## Mg-Ag-Ga compound Mg2AgGa3 in Fmmm
r2SCAN meta-GGA results
energy above hull: 39 meV/atom
cohesive energy: 2.58 eV/atom
states at Fermi level: 0.32 per eV per atom
unenhanced Sommerfeld coefficient: 4.56 mJ/(mol K²)
density: 5.58 g/cm³

## NiB in Cmcm
PBEsol+DMFT results
electronic heat capacity coefficient γ: 1.438 mJ/(mol K²)

## Co-Ni-Pt compound Co2Ni3Pt3 in Pmmm
r2SCAN meta-GGA results
energy above hull: 16 meV/atom
cohesive energy: 5.17 eV/atom
states at Fermi level: 0.83 per eV per atom
unenhanced Sommerfeld coefficient: 15.68 mJ/(mol K²)
density: 14.39 g/cm³
formation energy with spin-orbit coupling: -0.103 eV/atom

## a-Ni-P-Si-Cu (23 at.% P, 18 at.% Si and 14 at.% Cu, balance Ni)
r2SCAN meta-GGA results
remark: a learned potential made the glass
vibrational entropy at 300 K: 3.37 k_B per atom
zero-point energy: 42.0 meV/atom

## ordered ZrSiTe0.5Se0.5 in P4mm
r2SCAN meta-GGA results
energy above hull: 9 meV/atom
cohesive energy: 5.29 eV/atom
states at Fermi level: 0.15 per eV per atom
unenhanced Sommerfeld coefficient: 1.05 mJ/(mol K²)
density: 5.85 g/cm³
formation energy with spin-orbit coupling: -1.040 eV/atom

## Ti-Fe-Rh compound Ti3FeRh4 in C2/m
r2SCAN meta-GGA results
energy above hull: 26 meV/atom
cohesive energy: 5.77 eV/atom
states at Fermi level: 0.63 per eV per atom
unenhanced Sommerfeld coefficient: 11.92 mJ/(mol K²)
density: 8.87 g/cm³

## Ti-Au-Zn compound TiAu4Zn3 in P4/mmm
r2SCAN meta-GGA results
energy above hull: 40 meV/atom
cohesive energy: 3.12 eV/atom
states at Fermi level: 0.49 per eV per atom
unenhanced Sommerfeld coefficient: 9.36 mJ/(mol K²)
density: 13.39 g/cm³
formation energy with spin-orbit coupling: -0.292 eV/atom

## Y4SiCSb in Cmcm
r2SCAN meta-GGA results
energy above hull: 45 meV/atom
cohesive energy: 5.29 eV/atom
states at Fermi level: 0.55 per eV per atom
unenhanced Sommerfeld coefficient: 9.03 mJ/(mol K²)
density: 4.98 g/cm³
formation energy with spin-orbit coupling: -0.816 eV/atom

## L12 NbZn3 in Pm-3m
r2SCAN meta-GGA results
vibrational entropy (50 K): 8.8 J/(mol K)
vibrational entropy (100 K): 39.2 J/(mol K)
vibrational entropy (200 K): 93.2 J/(mol K)
vibrational entropy (298 K): 129.6 J/(mol K)
vibrational entropy (600 K): 197.2 J/(mol K)
vibrational entropy (1000 K): 248.0 J/(mol K)

## Zr3CoAl3Ge2 (zirconium cobalt aluminum germanide) in P-62m
r2SCAN meta-GGA results
energy above hull: 22 meV/atom
cohesive energy: 5.17 eV/atom
states at Fermi level: 0.38 per eV per atom
unenhanced Sommerfeld coefficient: 8.19 mJ/(mol K²)
density: 6.10 g/cm³

## Ca-Mg-Zn compound CaMgZn11 in C2/m
r2SCAN meta-GGA results
energy above hull: 82 meV/atom
cohesive energy: 1.66 eV/atom
states at Fermi level: 0.27 per eV per atom
unenhanced Sommerfeld coefficient: 8.3 mJ/(mol K²)
density: 6.28 g/cm³

## Cs4U(SCN)8 in P4/n
r2SCAN+rVV10 results
isochoric heat capacity (50 K): 241 J/(mol K)
isochoric heat capacity (100 K): 368 J/(mol K)
isochoric heat capacity (200 K): 484 J/(mol K)
isochoric heat capacity (298 K): 548 J/(mol K)
isochoric heat capacity (600 K): 632 J/(mol K)
isochoric heat capacity (1000 K): 676 J/(mol K)

## Mg-Zr-Pd compound MgZrPd2 in P4/mmm
PBEsol+DMFT results
electronic heat capacity coefficient γ: 6.680 mJ/(mol K²)

## K3PaTi2Te6 (potassium protactinium titanium telluride) in C2/m
r2SCAN+rVV10 results
energy above hull: 28 meV/atom
cohesive energy: 3.97 eV/atom
states at Fermi level: 0.22 per eV per atom
unenhanced Sommerfeld coefficient: 6.4 mJ/(mol K²)
density: 5.22 g/cm³
formation energy with spin-orbit coupling: -1.098 eV/atom

## Ti2VAu in Ama2
r2SCAN meta-GGA results
energy above hull: 0.0 meV/atom
cohesive energy: 4.69 eV/atom
states at Fermi level: 0.63 per eV per atom
unenhanced Sommerfeld coefficient: 5.92 mJ/(mol K²)
density: 8.96 g/cm³
formation energy with spin-orbit coupling: -0.362 eV/atom

## Pd-Sn compound PdSn2 in I41/acd
r2SCAN meta-GGA results
energy above hull: 7 meV/atom
cohesive energy: 3.87 eV/atom
states at Fermi level: 0.34 per eV per atom
unenhanced Sommerfeld coefficient: 2.43 mJ/(mol K²)
density: 8.72 g/cm³
formation energy with spin-orbit coupling: -0.323 eV/atom
experiment: Sommerfeld coefficient = 5.13 mJ/(mol K²) (at low temperatures, from the heat capacity, on a single crystal), formation enthalpy = -150 kJ/mol (at 300 K, by direct drop calorimetry)

## Ca2Ni3AgSb4 (calcium nickel silver antimonide) in P-4m2
r2SCAN meta-GGA results
energy above hull: 79 meV/atom
cohesive energy: 3.61 eV/atom
states at Fermi level: 0.37 per eV per atom
unenhanced Sommerfeld coefficient: 8.8 mJ/(mol K²)
density: 6.77 g/cm³
formation energy with spin-orbit coupling: -0.487 eV/atom

## Co-Al compound Co3Al2 in P4/mmm
PBEsol+DMFT results
electronic heat capacity coefficient γ: 34.990 mJ/(mol K²)

## Ag-Zn-Al compound Ag6Zn12Al in R-3
r2SCAN meta-GGA results
energy above hull: 40 meV/atom
cohesive energy: 2.03 eV/atom
states at Fermi level: 0.17 per eV per atom
unenhanced Sommerfeld coefficient: 7.8 mJ/(mol K²)
density: 8.24 g/cm³

## Mg3Ag in Pmmn
r2SCAN meta-GGA results
energy above hull: 24 meV/atom
cohesive energy: 2.11 eV/atom
states at Fermi level: 0.31 per eV per atom
unenhanced Sommerfeld coefficient: 2.88 mJ/(mol K²)
density: 3.79 g/cm³

## Sr-Au compound Sr3Au4 in Immm
r2SCAN meta-GGA results
energy above hull: 0.0 meV/atom
cohesive energy: 3.54 eV/atom
states at Fermi level: 0.43 per eV per atom
unenhanced Sommerfeld coefficient: 7.14 mJ/(mol K²)
density: 8.88 g/cm³
formation energy with spin-orbit coupling: -0.802 eV/atom

## SrAg2Ga2 in I4/mmm
r2SCAN meta-GGA results
energy above hull: 23 meV/atom
cohesive energy: 2.98 eV/atom
states at Fermi level: 0.43 per eV per atom
unenhanced Sommerfeld coefficient: 5.10 mJ/(mol K²)
density: 6.72 g/cm³

## CuPt-ordered GaAlAs2 in R3m
first-order quasi-harmonic phonons in HSE06 (with r2SCAN's k-mesh correction) results
Reuss bulk modulus at 300 K by HSE06: 72.3 GPa
mean linear thermal expansion at 300 K by HSE06: 5.1 10⁻⁶/K
mean Grüneisen parameter at 300 K by HSE06: 0.68
heat capacity at constant pressure at 300 K by HSE06: 90.4 J/(mol K)
thermal pressure coefficient at 300 K by HSE06: 1.11 MPa/K
volume at 300 K with vibrations by HSE06: 23.08 Å³ per atom

## InHf4S8 in R-3m
r2SCAN+rVV10 results
energy above hull: 40 meV/atom
cohesive energy: 5.78 eV/atom
states at Fermi level: 0.31 per eV per atom
unenhanced Sommerfeld coefficient: 9.5 mJ/(mol K²)
density: 5.46 g/cm³
formation energy with spin-orbit coupling: -1.623 eV/atom